FeCo [Fd-3m]
functional: DFT-r2SCAN
V/N: 11 Å³/atom
experiment: FeCo (Pm-3m): volume 11.66 Å³/atom (diffraction)

tetragonal BaZrIr [P4/nmm, #129], (100) face, 14.0 Å thick film
functional: DFT-r2SCAN
workfunction: 2.7 eV

orthorhombic Ba4AuN [Cmcm, #63]
functional: DFT-r2SCAN
compression modulus: 15 GPa

1L BiOBr contacted by Al(100)
functional: r²SCAN+rVV10 with HSE06 band edges
remark: this method failed a lab check: a barrier's change between two contacts, against spectra
EF − Ev at the interface: 3.418 eV